[r2SCAN + spin-orbit coupling] ZnGe2F6 in C2/c, electrons: largest ratio of power factor to scattering time at 300 K = 24 ×10¹⁰ W/(m K² s), largest ratio of power factor to scattering time at 600 K = 38 ×10¹⁰ W/(m K² s), largest ratio of power factor to scattering time at 900 K = 41 ×10¹⁰ W/(m K² s)
[r2SCAN+U] orthorhombic iron phosphate in Pna21: mean atomic volume = 15.8 Å3/atom; vs measured: FePO4 (P3121): volume = 13.66 Å³/atom (293 K, diffraction)
[r²SCAN] monoclinic BaZn2 in C2/m: optical absorption per unit volume of a small spherical particle in water between 400 and 700 nm = 19 μm²/μm³, optical absorption per unit volume of a small spherical particle in water between 700 and 1350 nm = 6.3 μm²/μm³
[PBEsol] orthorhombic ZrTiGe2O8 in Immm: minimum optical phonon frequency ω_min at the Γ point (imaginary modes negative) = 61.73 cm⁻¹
[r²SCAN] hexagonal La2Ag6Al3 in P-62m: lanthanum 5d density of states at the Fermi energy per eV per lanthanum atom = 0.79, lanthanum 4f density of states at the Fermi energy per eV per lanthanum atom = 0.074, silver 4d density of states at the Fermi energy per eV per silver atom = 0.050, aluminum 3p density of states at the Fermi energy per eV per aluminum atom = 0.53
[r²SCAN] tetragonal Hf5Mn4Rh in P4/mmm: density of states at the Fermi energy including spin-orbit interaction = 0.74 per eV per atom, cohesive energy with SOC = 5.06 eV per atom
[r²SCAN] triclinic C26H24N2O6 in P-1: r2SCAN-calculated gap in the absence of spin-orbit effects = 1.94 eV
[r2SCAN with HSE06 band edges] monoclinic Ti2Ir2BiAs in Pm, Ir-site vacancy (V(Ir)), 1a site at (0.74, 0, 0.01): charge-state transition level (+/0) referenced to the VBM = 0.79 eV, charge-state transition level (+/0) under the CBM = 0.45 eV, charge-state transition level (0/-) referenced to the VBM = 1.02 eV, charge-state transition level (0/-) under the CBM = 0.23 eV, charge-state transition level (-/2-) referenced to the VBM = 1.20 eV, charge-state transition level (-/2-) under the CBM = 0.04 eV
[r2SCANh] double perovskite La2NiRuO6: E_f = -2.61 eV per atom
[DD-r2SCANH+SOC] BiScF6 in R-3: theoretical band gap Eg = 8.34 eV
[r2SCAN+rVV10 with HSE06 band edges] trigonal SrZn2P2(10-11) on top of orthorhombic AlInN2(100) [wurtzite (11-20)]: valence band offset ΔEv (positive if lower in AlInN2) = 1.38 eV, conduction band offset ΔEc (positive if lower in AlInN2) = 0.31 eV
[r²SCAN] cubic TiIrPdCu in F-43m: interband imaginary permittivity ε″ at 3 eV = 22, interband imaginary permittivity ε″ at 5 eV = 8.4